perovskite RbUO3 by HSE -> calculated direct band gap 3.76 eV
Li2CuPO4 (Pmn21) by r2SCAN+U -> calculated direct band gap 3.11 eV
monoclinic MgCrSnCl6 (Cc), 119Sn Mössbauer spectrum by r2SCAN+rVV10 -> Sn IS vs. CaSnO3 or SnO2 4.28 mm/s, tin quadrupole splitting Δ -0.39 mm/s, main component Vzz of the EFG tensor at Sn 4.48 ×10²¹ V/m², EFG asymmetry parameter η at the Sn site 0.58
CrFe (P4/nmm) by r²SCAN -> total magnetic moment per atom 1.4 μB per atom; vs experimental value: Fe0.5Cr0.5 (alloy, Im-3m): saturation moment per atom = 0.93 μB (saturation magnetisation at 0 K)
rhombohedral AuScSe2 (R-3m) by r2SCAN+rVV10 -> rigidity modulus 12 GPa, Young's modulus 35 GPa
cubic BaSrNb2O6 (Fm-3m), at p = 2.5 GPa by r2SCAN+rVV10 -> mean atomic volume 13 A^3/atom
cubic Lu2O3 (lutetium(III) oxide) (Ia-3), electrons by HSE06 with spin–orbit coupling -> S (600 K, doping 1e+18 cm⁻³) -475 μV K⁻¹, S (600 K, doping 1e+19 cm⁻³) -280 μV K⁻¹, S (600 K, doping 1e+20 cm⁻³) -111 μV K⁻¹
rhombohedral CaAg4P2 (R-3m) by r²SCAN -> elastic stiffness C11 132 GPa, elastic stiffness C12 78.2 GPa, elastic stiffness C13 45.1 GPa, elastic stiffness C33 98.7 GPa, elastic stiffness C44 22.1 GPa, elastic stiffness C14 13.7 GPa
RbBa2PaO5 (Immm) by r²SCAN -> average Bader charge of Rb 0.85 e, average Bader charge of Ba 1.53 e, average Bader charge of Pa 2.87 e, average Bader charge of O -1.36 e
monoclinic Ga4GeS7 (Pc) by r²SCAN (remark: signs depend on the cell's orientation) -> r21 Pockels coefficient 0.08 pm/V, r53 Pockels coefficient 0.07 pm/V, r11 Pockels coefficient -0.01 pm/V, r62 Pockels coefficient 0.00 pm/V
anti-ThCr2Si2-type Gd2BiO2, +2% isotropic strain within the (001) plane by HSE -> DOS near EF (about ±0.2 eV) 0.112 states/eV per atom, spin polarization around the Fermi energy -1.83 %, maximum local spin moment 6.938 Bohr magnetons, strain energy 9.095 meV/atom, mean in-plane stress σ∥ (positive = tensile) 3.348 GPa
tetragonal Mn3FeAl4 (P4/mmm) by r²SCAN (remark: doubtful: it relaxed to a cell whose proportions differ from the given one's by over 8%) -> min. optical phonon freq. at Γ (imag. as negative) 112.6 cm⁻¹
Ti6CN2O3 (C2/m) by MACE-MPA-0 (machine-learned potential) -> min. optical phonon freq. at Γ (imag. as negative) 145.4 cm⁻¹
tetragonal K2NbO3F (I4mm) by r²SCAN -> energy above the convex hull 0.0 meV/atom, cohesive energy (E_coh) 5.33 eV atom⁻¹, density ρ 3.68 g cm⁻³
monoclinic C10H18Cl2O2 (P21) by r2SCAN+rVV10 -> energy above the convex hull 111 meV/atom, cohesive energy (E_coh) 4.30 eV atom⁻¹, density ρ 1.46 g cm⁻³
Sr4PbTi3O12 (Cm), partner: Ag(001) by r2SCAN+rVV10 -> adhesion energy per unit area on Ag(001) calculated with r2SCAN+rVV10 1.35 J m-2
orthorhombic SrCaSn (Pnma) by r²SCAN -> electron–LO-phonon coupling constant αe 0.526, electron polaron binding energy 9.1 meV, electron-polaron mass m_pol 0.28 m0, hole–LO-phonon Fröhlich coupling αh 0.735, stabilisation energy of the hole polaron 13 meV, mean energy of the longitudinal polar phonons 17 meV
tetragonal Ba2ScZn3Sn4 (P-4m2) by r²SCAN -> enthalpy of formation -0.5 eV atom⁻¹
Ge–ZnS0.25Se0.5Te0.25 heterointerface, pseudomorphic on GaAs(110) by HSE06 with spin–orbit coupling (remark: this method failed a lab check: barrier for electrons) -> conduction band offset ΔEc (positive if lower in Ge) 0.080 eV
amorphous B53N26Si21 at 2.115 g/cm³ by r2SCAN+rVV10 (remark: a learned potential made the glass; this method failed its lab check; its conductivities tend to be low) -> Allen–Feldman thermal conductivity κAF at T = 600 K 1.18 W/mK
Pt5CdP (P4/mmm) by GGA-PBEsol -> min. optical phonon freq. at Γ (imag. as negative) 61.50 cm⁻¹
rhombohedral C20H13I (R-3) by r2SCAN+rVV10 -> energy above the convex hull 177 meV/atom, cohesive energy (E_coh) 5.42 eV atom⁻¹, density ρ 1.83 g cm⁻³, DFT+SOC formation energy 0.054 eV atom⁻¹
tetragonal Ni15ZnSi4 (P4/mmm) by r²SCAN -> intraband plasma frequency 2.21 eV, root-mean-square Fermi velocity 1.93 ×10⁵ m/s, ρλ 23.5 ×10⁻¹⁶ Ω m², minimum unscreened plasma frequency 1.67 eV, largest intraband plasma frequency 2.44 eV, resistivity–mean free path product along the best axis 19.1 ×10⁻¹⁶ Ω m²
monoclinic Dy2Sb5 (P21/m) by r2SCAN+rVV10 -> average Bader charge of Dy 1.56 e, average Bader charge of Sb -0.63 e